formula & symmetry & functional & estimated Ce³⁺ Stokes shift [eV] & estimated PL linewidth of each Ce(III) doublet component at T = 300 K [meV] \\
\hline
pyrochlore yttrium pyrogermanate & Fd$\bar{3}$m, cubic & an estimate of Ce³⁺'s light (r2SCAN+U ΔSCF and a learned potential's force constants) & 0.20 & 190 \\
LiGdCl$_{4}$ & I4$_{1}$/a, tetragonal & an estimate of Ce³⁺'s light (PBEsol ΔSCF and a learned potential's force constants) & 0.13 & 140 \\
Ba4SrH4(CN2)3 & C2/m & an estimate of Ce³⁺'s light (PBEsol ΔSCF and a learned potential's force constants) & 0.34 & 239 \\
lanthanum borogermanate stillwellite & P3$_{1}$, trigonal & an estimate of Ce³⁺'s light (PBEsol ΔSCF and a learned potential's force constants) & 0.65 & 324 \\